r2SCAN+U run on elpasolite Cs₂NaUCl₆ finished: K/G = 1.85, vl = 3.06 km s⁻¹, sound velocity vT (shear mode) = 1.71 km s⁻¹, mean sound speed = 1.91 km s⁻¹, Debye temperature (ΘD) = 177 K, minimum lattice contribution to the thermal conductivity = 0.35 W m⁻¹ K⁻¹
hybrid DFT (HSE06) run on GdV₂O₄ [I4₁/amd, tetragonal] finished: calculated lowest direct bandgap = 1.23 eV, calculated E_gap with SO coupling = 1.12 eV
DFT (r2SCAN) run on CuBC₄N₄ (copper(I) tetracyanoborate) [P4̄3m, cubic] finished: electronic part of the relative permittivity (εel) = 3.12, frequency of the softest optical mode at the Brillouin-zone center = 83 cm^-1, highest phonon frequency at Γ with the non-analytical term correction = 2315 cm^-1
r2SCAN+rVV10 shifted to the HSE06 gap run on IrI₄ (iridium tetraiodide) [C2/m, monoclinic] finished: calculated absorption onset relative to the band gap = 0.22 eV, direct absorption edge (α = 10 μm⁻¹) = 2.61 eV, direct-transition absorption coefficient α(589 nm) = 0.00 per μm, ideal PCE at 0.5 μm absorber thickness (direct transitions only) = 13.1 %
hybrid DFT (HSE06) run on CaLaMn₂O₆ [P2₁/m, monoclinic] finished: calculated electronic band gap = 0.00 eV
DFT (r2SCAN) run on Sc₂ZrNiIr₂Al₃ [Amm2, orthorhombic] finished: ħω_p (intraband, unscreened) = 4.08 eV, lowest of the three principal unscreened plasma energies = 2.48 eV, energy of the lowest plasmon mode = 16.18 eV, solar absorptivity of the opaque material = 40 %, daylight transmission at 10 nm thickness = 20 %, width of the photon-energy range with hyperbolic dispersion = 0.00 eV
DFT (r2SCAN) run on MgS (magnesium sulfide) [R3m, rhombohedral] finished: Fröhlich coupling constant α for electrons = 0.900, stabilisation energy of the electron polaron = 49 meV, electron polaron effective mass = 0.33 mₑ, Fröhlich polaron coupling constant for holes = 2.23, polaronic binding energy of a hole = 123 meV, effective mass of the hole polaron = 2.8 mₑ
DFT (r2SCAN) run on ZnHg₂SeTe₂ [C2, monoclinic] (remark: doubtful) finished: direction-averaged hole mass mh (harmonic mean) = 0.546 mₑ
DFT (r2SCAN) run on amorphous Fe57B22Ni14Si7 (remark: a learned potential made the glass) finished: mass per unit volume = 7.20 g/cm³
DFT (r2SCAN) run on interface between ScGa₂ and InP(001) finished: interfacial energy σ = 0.06 J m-2
DFT (r2SCAN) run on TiIr2Cu [P4/mmm] finished: ⟨q_Bader⟩(Ti) = 1.60 e, ⟨q_Bader⟩(Ir) = -0.86 e, ⟨q_Bader⟩(Cu) = 0.11 e
DFT (r2SCAN) run on IrTe₂ (iridium ditelluride) [C2/m, monoclinic] finished: calculated E_gap with SO coupling = 0.00 eV; vs measured: band gap = 0 eV (a metal, no gap)
r2SCAN+rVV10 run on Y₂BiO₅ [P2₁/c, monoclinic] finished: volume = 14.4 Å³/atom
DFT (r2SCAN) run on Ti3Fe [Immm] finished: shear modulus of elasticity = 66.1 GPa, Young's modulus E = 168 GPa, negative ratio of transverse to axial strain = 0.27, theoretical density = 5.48 g/cm³, bulk modulus (K) = 120 GPa, universal anisotropy = 0.23
r2SCAN+rVV10 run on La₂SeS [Pmmn, orthorhombic] finished: ρλ figure of merit along the worst transport axis = 17.6 ×10⁻¹⁶ Ω m²
r2SCAN+rVV10 run on YGaI₄ [C2/m, monoclinic] finished: effective mass of electrons in the layer plane = 0.70 mₑ, me* (DOS) = 4.4 mₑ, 300 K effective density of conduction-band states NC = 2.3e+20 cm⁻³, E_CB2 − E_CB1 = 1.13 eV, hole mass = 0.56 mₑ, effective mass of holes within the layers = 0.46 mₑ
DFT (r2SCAN) run on HfZrO₄ (HZO) [Pc, monoclinic], Y–Ga complex (Y_Hf–Ga_Hf), ordered mixed crystal (remark: the host may rearrange around Ga_Hf–Y_Hf(+2); the host may rearrange around Ga_Hf(+1); the host may rearrange around Y_Hf(+1)) finished: complex binding energy for Ga_Hf• + Y_Hf• ⇌ (Ga_Hf-Y_Hf)•• (positive if bound) = 0.46 eV
r2SCAN with HSE06 band edges run on interface between LaOs₂ and ZnO(0001̄) (remark: this method failed its lab check) finished: n-type barrier height = -0.31 eV, p-type barrier height = 2.81 eV
DFT (r2SCAN) run on Fe₂NiRh₉ [P4/mmm, tetragonal] finished: ρλ figure of merit along the worst transport axis = 17.1 ×10⁻¹⁶ Ω m²
DFT (r2SCAN) run on La₂ZnPdO₆ [P2₁/c, monoclinic], evaluated at temperature T = 300 K finished: cubic anharmonicity of the forces at classical thermal amplitudes as a percentage of the harmonic term = 16, 100 × τ_4ph⁻¹/τ_total⁻¹ for heat-carrying modes = 6, coherence contribution to lattice thermal conductivity in percent = 11
r2SCAN+rVV10 run on NiHf3Se6 [P63cm] finished: mh* along the heaviest direction = 1.49 mₑ, energy separation between the highest and second-highest valence bands at the VBM k-point = 0.00 eV, closest approach in energy of the top valence band to the next lower band around the VBM = 0.00 eV, energy separation between the VBM and the opposite-spin valence band edge = 0.00 eV
r2SCAN0 run on bct silicon [I4/mmm, tetragonal] finished: calculated electronic band gap = 1.47 eV; vs measured: Si (phase not stated): band gap = 1.12 eV (near room temperature)
r2SCAN+rVV10 with HSE06 band edges run on HgCd₃Cl₈ [R3̄m, rhombohedral], S dopant on a Cl site (S_Cl), Wyck. 18h, x/a = 0.16, y/b = 0.84, z/c = 0.58 finished: E_ZPL (electron capture, initial charge 0) = 2.21 eV, lattice relaxation energy for electron capture by the 0 charge state = 0.71 eV, average phonon energy for electron capture in charge state 0 = 21 meV, Huang–Rhys factor (lower bound) for electron capture in the 0 charge state = 34.0, classical CC-diagram barrier to nonradiative electron trapping by a defect of charge 0 = 0.80 eV, peak emission energy Eem for electron capture at charge 0 (if radiative) = 1.50 eV
DFT (r2SCAN) run on Rb₂TeF₈ [Imm2, orthorhombic] finished: hole eff. mass (c direction) = 48 mₑ, hole mass along the a-axis = 49 mₑ
LC-ωPBE run on MgCd₆ZnS₈ [P4̄2m, tetragonal], under 4 GPa finished: calculated electronic band gap = 7.68 eV
DFT (PBEsol) run on pyrite-type osmium ditelluride finished: formation energy = -0.10 eV/atom
hybrid DFT (HSE06) run on TaNbO₄ [I4₁md, tetragonal] finished: formation energy = -2.65 eV/atom
DFT (r2SCAN) run on NbAsO₄ [Pna2₁, orthorhombic] finished: absolute value of the nuclear quadrupole coupling constant of arsenic = 191 MHz, highest NQR transition frequency for As = 95.9 MHz
DFT (r2SCAN) run on BaGa2As2O7 [R32] finished: volume = 17.3 Å³/atom
DFT (PBEsol) run on ZrTi2Co [Cmcm] finished: B0 = 126 GPa
r2SCAN+rVV10 run on a-Hf₀.₅₅Si₀.₃₆Ta₀.₀₉O₂.₀₄₅ (remark: a learned potential made the glass) finished: constant-volume specific heat (harmonic approximation, 100 K) = 0.138 kJ/(kg K), constant-volume specific heat (harmonic approximation, 150 K) = 0.205 kJ/(kg K), constant-volume specific heat (harmonic approximation, 200 K) = 0.259 kJ/(kg K), constant-volume specific heat (harmonic approximation, 250 K) = 0.302 kJ/(kg K), constant-volume specific heat (harmonic approximation, 300 K) = 0.335 kJ/(kg K), constant-volume specific heat (harmonic approximation, 400 K) = 0.382 kJ/(kg K)
r2SCAN+rVV10 run on RhHfTe₄ [P2/m, monoclinic] finished: reflectivity at 450 nm = 43 %, reflectivity at 550 nm = 42 %, reflectivity at 633 nm = 44 %, reflectivity at 650 nm = 43 %